DFT results

Crystal & Symmetry & System & Functional & Calculated electronic band gap [eV] & expt. \\
\hline
tetragonal Ba1 Pd2 Sb2 & P4/mmm, no. 123 & +2% (001) biaxial strain & r2SCAN & 0.00 & - \\
Hg3Br2 & C2/m & - & HSE06 & 1.95 & - \\
MnScSb2O6 & P1 & - & HSE06 & 2.49 & - \\
hexagonal Sr1 Zn5 & P6/mmm, no. 191 & - & PBEsol & 0.00 & - \\
tetragonal P2 Rh2 Sr1 & I4/mmm, no. 139 & - & PBEsol & 0.00 & - \\
LaO(OH) & P213 & - & r2SCAN & 5.37 & - \\
YTaO4 & P21 & -0.5% biaxial strain in the (010) plane & PBEsol & 3.00 & YTaO4 (phase not stated): optical gap = 5.1 eV (undoped, absorption and luminescence spectra) \\
rhombohedral I2 La2 Te1 & R-3m, no. 166 & - & optB86b-vdW & 0.00 & - \\
rhombohedral Cd2 P2 Se6 & R-3, no. 148 & - & r²SCAN+rVV10 & 1.61 & band gap = 2.29 eV \\
antifluorite Na2S & - & - & PBE+D3 & 2.62 & - \\
tetragonal Pb2 Sn1 Sr1 & P4/mmm, no. 123 & external pressure of 0.5 GPa & r²SCAN+D3(BJ) & 0.00 & - \\
rhombohedral C1 N1 Na1 O1 & R3m, no. 160 & - & PBE0@PBE & 6.71 & - \\
AlBP2 & R3m & - & optB88-vdW & 0.80 & - \\
wurtzite SiC & - & -0.8% (11-20) biaxial strain & r²SCAN+D4 & 2.62 & unstrained SiC (P63mc): band gap = 3.33 eV (optical) \\
hexagonal Au1 O2 Rh1 & P6_3/mmc, no. 194 & - & HSE06 & 1.71 & - \\
monoclinic Mg3 S1 Se5 Zn3 & Cm, no. 8 & under biaxial strain of +2.25% in the (001) plane, other dimensions fixed & HSE06@PBE & 2.45 & - \\
cubic F6 K2 Na1 Rh1 & Fm-3m, no. 225 & - & PBEsol & 1.95 & - \\
hexagonal GaS & - & - & HSE06 & 2.33 & band gap = 2.53 eV (beta polytype, hexagonal, 300 K, photomodulated reflectance) \\
rhombohedral Bi2 S13 Zr5 & R-3m, no. 166 & - & r²SCAN+rVV10 & 0.66 & - \\
orthorhombic Ba2 La1 O6 V1 & Cmc2_1, no. 36 & - & HSE06 & 4.32 & - \\
tetragonal Bi1 O2 & P4_2/mnm, no. 136 & - & r2SCAN & 0.00 & Bi1 O2 (C2/c): band gap = 2.0 eV (powder) \\
Al23AsO36 & P1 & - & HSE06 & 4.83 & - \\
rhombohedral Hf1 S8 Sn3 & R-3m, no. 166 & - & PBE & 0.75 & - \\
trigonal Al1 N2 Y1 & P3m1, no. 156 & +2% (0001) biaxial strain & LDA & 1.87 & - \\
zinc blende ZnS & - & - & r2SCAN & 2.70 & band gap = 3.66 eV (zincblende, 300 K, direct) \\
spinel MnSc2S4 & - & - & r2SCAN & 1.56 & - \\
TiOs3SiB & P-62m & - & r2SCAN & 0.00 & - \\
Ga1 N1 & - & (10-10) surface, 8.3 Å slab & HSE06@PBE & 2.83 & bulk Ga1 N1 (P63mc): band gap = 3.34 eV \\
Sr2ZrTiO6 & Pmm2 & - & HSE06 & 4.05 & - \\
trigonal Al1 Ga1 N3 Sc1 & P3m1, no. 156 & in the ScInAlN3 lattice & HSEsol & 2.50 & - \\
monoclinic Al1 Cs1 S2 & C2/c, no. 15 & - & r2SCAN & 4.06 & - \\
orthorhombic Al1 Br4 Li1 & Cmcm, no. 63 & - & HSE06 & 5.10 & - \\